[r2SCAN+rVV10] RbNb2PSe10 in Pc: volume = 27 Å3/atom; vs measured: volume 26.83 Å³/atom (293 K, diffraction)
[DFT (PBEsol)] BeCd2Te3 in P3m1: volume = 30 Å3/atom
[PET-OMAD-S+D3(BJ) (machine-learned potential)] silver tantalum chloride AgTaCl₆ in R3̄, (0001) in-plane biaxial strain of -0.75%: volume = 22 Å3/atom
[DFT (r2SCAN)] intermetallic Sc₃Pd₂Au₃ in P6̄2m: volume = 18 Å3/atom
[rev-vdW-DF2] Ti₂WS₂Se₄ in P3m1: volume = 21 Å3/atom
[r2SCAN+rVV10] silver magnesium aluminum selenide Ag₉MgAl₇Se₁₆ in P4̄3n: volume = 24 Å3/atom
[HISS] intermetallic Ba₂Pd₃ in Immm: volume = 26 Å3/atom
[AM05] Cd₂BO₃F in R3̄c: volume = 21 Å3/atom